Calculated properties

titanium trialuminide (001) deposited on titanium dioxide (112) [I4$_1$/amd] was studied in r²SCAN+rVV10 with HSE06 band edges (remark: this method failed a lab check: a barrier's change between two metals on one substrate), where its n-SBH equals 0.26 eV and its p-SBH equals 3.33 eV.
Within r²SCAN+rVV10, amorphous Si81Li12B7 oxide (remark: a learned potential made the glass; this method failed its lab check; its conductivities tend to be low) is found to have a thermal conductivity at room temperature from Allen-Feldman theory of 0.936 W m-1 K-1 and a thermal diffusivity at room temperature of 0.535 mm²/s.
monoclinic Sc$_2$PtSn$_2$ (space group #12) was studied in r2SCAN, where its real permittivity ε′ at 633 nm equals 4.1 and its ε$_2$ at 633 nm equals 19.
Within r²SCAN with HSE06 band edges, erbium on the strontium site in trigonal Sr$_3$P$_6$O$_6$N$_8$ (space group #147) (lattice site 1a (0 0 0), host decomposition products as atomic reservoirs) is found to have a defect formation energy of the +1 charge state for E$_F$ at the valence band edge of -0.77 eV, a defect formation energy of the 0 charge state for E$_F$ at the valence band edge of 3.49 eV, a defect formation energy of the -1 charge state for E$_F$ at the valence band edge of 6.23 eV, a defect formation energy of the -2 charge state for E$_F$ at the valence band edge of 11.15 eV and a defect formation energy of the -3 charge state for E$_F$ at the valence band edge of 14.17 eV.
non-crystalline ITZO (Zn:In:Sn = 40:34:26) was studied in r²SCAN with HSE06's shift (remark: a learned potential made the glass), where its n(633 nm) equals 2.101.
Within r²SCAN+rVV10 with HSE06 band edges, copper aluminum disulfide (101) on top of hexagonal silicon nitride (10$\bar{1}$0) is found to have a valence-band edge of CuAlS$_2$ above that of Si$_3$N$_4$ of 1.07 eV and a conduction-band edge of CuAlS$_2$ above that of Si$_3$N$_4$ of -1.58 eV.
orthorhombic K$_5$ScO$_4$ (space group #59) was studied in r2SCAN, where its effective electron mass in the b direction equals 0.54 m_e, its electron effective mass along a equals 0.56 m_e and its m$_e$*[001] equals 0.59 m_e.
PbTi$_3$O$_7$(001) on bismuth telluride (0001) was studied in r²SCAN+rVV10, where its work of separation equals 0.309 J m⁻², its shortest interatomic distance across the interface equals 3.24 Å and its interfacial dipole equals 0.175 eV.
monoclinic Li$_5$BrO$_6$ (space group #12) was studied in r2SCAN, where its average partial charge on lithium by Bader partitioning equals 0.90 e, its average partial charge on bromine by Bader partitioning equals 2.58 e and its average partial charge on oxygen by Bader partitioning equals -1.18 e.
Ag2IrF7 (space group C2/c) was studied in r2SCAN, where its average partial charge on silver by Bader partitioning equals 0.89 e, its average partial charge on iridium by Bader partitioning equals 2.39 e and its average partial charge on fluorine by Bader partitioning equals -0.60 e.
CaPtO$_3$(110) on top of ferroelectric orthorhombic zirconia(110) was studied in r²SCAN+rVV10 with HSE06 band edges, where its valence-band edge of CaPtO$_3$ above that of ZrO$_2$ equals 1.47 eV and its conduction-band edge of CaPtO$_3$ above that of ZrO$_2$ equals -0.92 eV.
Within r2SCAN, hexagonal TaCoRh (space group #194) is found to have a maximum spin moment within an atomic sphere of 0.92 Bohr magnetons.
Within r²SCAN+rVV10, orthorhombic C$_{15}$H$_{15}$ClCuN$_3$ (space group #36) is found to have a m$_e$* of 8.30 m_e.
tetragonal Ni$_{15}$SnSb$_4$ (space group #123) was studied in r2SCAN, where its occupation n_5s per Sb atom equals 1.6, its centroid of the occupied Sb 5s PDOS (E$_F$ = 0) equals -11.13 eV, its occupation n_5p per Sb atom equals 3.5 and its centroid of the occupied Sb 5p PDOS (E$_F$ = 0) equals -5.52 eV.
Within r2SCAN, cubic CaCu$_4$In (space group #216) is found to have a main component V$_{zz}$ of the EFG tensor at Ca of 0.00 ×10²¹ V/m², a main component V$_{zz}$ of the EFG tensor at Cu of -5.01 ×10²¹ V/m², a Cu quadrupolar asymmetry parameter η$_Q$ of 0.00, an absolute value of eQV_zz/h at the copper nucleus of 26.7 MHz, a highest nuclear quadrupole resonance frequency of copper of 13.3 MHz and a main component V$_{zz}$ of the EFG tensor at In of 0.00 ×10²¹ V/m².
Within PBEsol, zircon-type YbAsO$_4$ is found to have an atomic volume of 12.5 Å³/atom. Experiment gives YbAsO4 (I41/amd) a volume of 12.64 Å³/atom (293 K, diffraction).
CsScUS5 (space group Cmcm) was studied in r²SCAN+rVV10, where its E(VB) − E(VB−1) in the spin channel of the valence-band maximum equals 0.01 eV.
A sheet of dehydroxylated pyrophyllite (Al2Si4O11) (space group P-1) (1 layer) was studied in HSE06+D3, where its cleaving energy equals 0.18 J m⁻².
Within r²SCAN+rVV10 with HSE06 band edges, a native selenium interstitial in orthorhombic ordered CdSe$_{0.75}$S$_{0.25}$ (space group #31) is found to have a no. of unpaired electrons for defect charge +2 of 0.00, a no. of unpaired electrons for defect charge +1 of 1 and a no. of unpaired electrons for defect charge 0 of 0.00.
Within PET-OMAD-S+D3(BJ) (machine-learned potential), trigonal BeZn$_2$Se$_2$Te (space group #156) (+0.75% equibiaxial strain in (10$\bar{1}$0)) is found to have a ΔE vs. the undeformed cell of 0.924 meV per atom and an avg. in-plane stress (+ = tension) of 0.896 GPa.
Within r²SCAN with HSE06 band edges, silicon on the boron site in orthorhombic YMoB$_4$ (space group #55) (Wyck. 4h, x/a = 0.21, y/b = 0.81, z/c = 0.5, allowed chemical potentials that minimize the defect's E$_f$) is found to have a defect formation energy of the +1 charge state for E$_F$ at the valence band edge of 0.60 eV and a defect formation energy of the 0 charge state for E$_F$ at the valence band edge of 1.12 eV.
Within r2SCAN, monoclinic ordered Zr$_{0.5}$Ti$_{0.5}$Sb (space group #4) is found to have a reflectivity at 450 nm of 44 %, a reflectivity at 550 nm of 46 %, a reflectivity at 633 nm of 49 % and a reflectivity at 650 nm of 49 %.
Within r2SCAN, orthorhombic Zn$_2$Ga$_3$MoO$_8$ (space group #17) is found to have a largest site-resolved magnetic moment of 1.16 Bohr magnetons, a μ_0M_s of 0.00 T and a lowest energy among non-FM spin configurations, referenced to FM of -216 meV per magnetic atom.
trigonal Ti$_3$Ru$_4$Ir$_2$Al$_3$ (space group #164) (using the Ti$_3$Ru$_4$Ni$_2$Al$_3$ cell parameters) was studied in TM (remark: doubtful: the average over energy may be far from the value at the Fermi level itself, and can even change the other way), where its electronic density of states near the Fermi level (within about 0.4 eV) equals 0.485 states/eV per atom.
tetragonal Ca$_2$NiAl$_4$Sn$_2$ (space group #139) was studied in r2SCAN, where its modulus of rigidity equals 40.6 GPa, its modulus of elasticity equals 101 GPa, its Poisson's ratio σ equals 0.24, its ρ equals 4.23 g/cm³, its bulk modulus of elasticity equals 63.7 GPa and its universal anisotropy index A^U equals 0.18.
a (310)-oriented A15 Mo$_3$Al surface was studied in PBEsol, where its γ$_{surf}$ equals 3.19 J m⁻².
A vacant oxygen site in orthorhombic MgHf$_2$O$_5$ (space group #63) (8f site at (0, 0.05, 0.11)) was studied in r²SCAN with HSE06 band edges (remark: further charges may be stable), where its no. of unpaired electrons for defect charge +2 equals 0.00, its no. of unpaired electrons for defect charge +1 equals 1, its no. of unpaired electrons for defect charge 0 equals 0.00, its no. of unpaired electrons for defect charge -1 equals 1 and its no. of unpaired electrons for defect charge -2 equals 2.
amorphous La90Hf10 oxide was studied in r2SCAN (remark: a learned potential made the glass), where its static dielectric constant equals 26.989.
hexagonal ordered Mo$_{0.25}$W$_{0.75}$Se$_2$ (space group #187) was studied in LDA, where its lowest zone-center optical phonon frequency (negative if imaginary) equals 97.19 cm^-1.
GaSbO4 (space group Cmmm) was studied in HSE06, where its calculated E$_{gap}$ equals 3.05 eV.
orthorhombic Na$_2$VBr$_4$ (space group #65) was studied in r²SCAN+U+rVV10, where its nearest-neighbour V–Br distance equals 2.67 Å and its nearest-neighbour Na–Br distance equals 2.89 Å.
Within r²SCAN+rVV10 with HSE06 band edges, tin dioxide (100) on top of yttrium platinum antimonide (110) is found to have a valence-band edge of SnO$_2$ above that of YPtSb of -3.43 eV and a conduction-band edge of SnO$_2$ above that of YPtSb of -1.22 eV.